Calculated properties

r2SCAN meta-GGA predicts that Ru₂ScSr₃O₉ (P3̄m1) has a largest spin moment within a sphere of 1.29 μB.
r2SCAN+rVV10 predicts that UCaNa₂Se₄ (P2/m) has a largest spin moment within a sphere of 2.00 μB.
r2SCAN meta-GGA gives GaRuCo₂Sc₄ (R3̄m) a largest spin moment within a sphere of 1.47 μB.
r2SCAN+U gives CdFe2AsO4 (C2/c) a largest spin moment within a sphere of 3.34 μB, a mean spin splitting in the top 1 eV of filled states of 0.029 eV, a mean spin splitting in the bottom 1 eV of empty states of 0.028 eV and a best other order less best altermagnet of -1.1 meV per magnetic atom.
r2SCAN meta-GGA gives Al₈Co₂Fe (Immm) a largest spin moment within a sphere of 1.73 μB.
r2SCAN meta-GGA predicts that Rb2RhF6 (P-3m1) has a largest spin moment within a sphere of 0.59 μB.
r2SCAN meta-GGA predicts that AlPdCoHf (F4̄3m) has a largest spin moment within a sphere of 1.59 μB.
r2SCAN meta-GGA predicts that MnRh2Ir (I-4m2) has a largest spin moment within a sphere of 3.69 μB.
r2SCAN meta-GGA predicts that Mn₂YSi₂C (P4/mmm) has a largest spin moment within a sphere of 2.21 μB and a best other order less best altermagnet of -115 meV per magnetic atom.
r2SCAN meta-GGA predicts that YMo2Fe2 (I4/mmm) has a largest spin moment within a sphere of 1.20 μB.
r2SCAN+U+rVV10 gives VCaK₂Cl₆ (Fm3̄m) a largest spin moment within a sphere of 2.47 μB.
r2SCAN meta-GGA gives Pd₃Ti₂Zr (P4/mmm) a largest spin moment within a sphere of 0.65 μB.
r2SCAN+rVV10 gives Nb₅Ba₆S₁₇ (P1) a largest spin moment within a sphere of 0.19 μB.
r2SCAN meta-GGA predicts that IrTi₂CaO₈ (Cmmm) has a largest spin moment within a sphere of 0.89 μB.
r2SCAN+U predicts that BaCoCO₃F₂ (P6₃) has a largest spin moment within a sphere of 2.56 μB and a best other order less best altermagnet of -3.6 meV per magnetic atom.
r2SCAN+rVV10 gives Fe₂CsSe₃ (Cmcm) a largest spin moment within a sphere of 3.19 μB and a best other order less best altermagnet of -2.1 meV per magnetic atom. In experiments on it, the ordered moment is 1.77 μB (for Fe, 3 K, neutron powder diffraction).
r2SCAN+rVV10 gives LiNpSbS4 (Imma) a largest spin moment within a sphere of 2.94 μB.
r2SCAN meta-GGA gives AlSc (P4/mmm) a largest spin moment within a sphere of 0.25 μB.
r2SCAN+U+rVV10 predicts that MnCaCsBr₅ (C2/c) has a largest spin moment within a sphere of 4.44 μB.
r2SCAN+U gives FeOF (P2₁/c) a largest spin moment within a sphere of 3.84 μB, a mean spin splitting in the top 1 eV of filled states of 0.080 eV, a mean spin splitting in the bottom 1 eV of empty states of 0.018 eV and a best other order less best altermagnet of 2.7 meV per magnetic atom. In experiments on FeOF (tetragonal, P42/mnm), the ordered moment is 4.8 μB (for Fe, neutron diffraction).
r2SCAN+U predicts that Na3MgMn2O6 (P1) has a largest spin moment within a sphere of 3.37 μB.
r2SCAN meta-GGA gives Ir₆MnTi₅ (P2/m) a largest spin moment within a sphere of 3.89 μB.
r2SCAN meta-GGA gives Al₆Mn₆Zr (Imm2) a largest spin moment within a sphere of 3.00 μB and a best other order less best altermagnet of -53 meV per magnetic atom.
r2SCAN+rVV10 gives K3Ce2ThSe6 (C2/m) a largest spin moment within a sphere of 1.15 μB.
r2SCAN meta-GGA predicts that Ca₄GdO₁₀B₃ (Cm) has a largest spin moment within a sphere of 6.84 μB.
r2SCAN meta-GGA predicts that LiEuYS3 (C2/m) has a largest spin moment within a sphere of 6.78 μB.
r2SCAN+U+rVV10 predicts that CrN₂H₆F₃ (C2/m) has a largest spin moment within a sphere of 2.38 μB.
r2SCAN+U gives layered LiFeO2 (R-3m) a largest spin moment within a sphere of 4.00 μB. Experiment gives LiFeO2 (tetragonal, I41/amd) an ordered moment of 4.5 μB (for Fe, 77 K).
r2SCAN+rVV10 predicts that C₂₄H₁₈Cl₄Mn₂N₁₂ (P1̄) has a largest spin moment within a sphere of 4.18 μB.
r2SCAN meta-GGA gives CrB-type YCo (Cmcm) a largest spin moment within a sphere of 1.48 μB.
r2SCAN meta-GGA gives Mn₂YSi₂ (I4/mmm) a largest spin moment within a sphere of 2.37 μB. Experimentally, it has an ordered moment of 2.4 μB (for Mn, 80 K, neutron powder diffraction).
r2SCAN meta-GGA predicts that Gd₂SrF₈ (C2/m) has a largest spin moment within a sphere of 6.87 μB.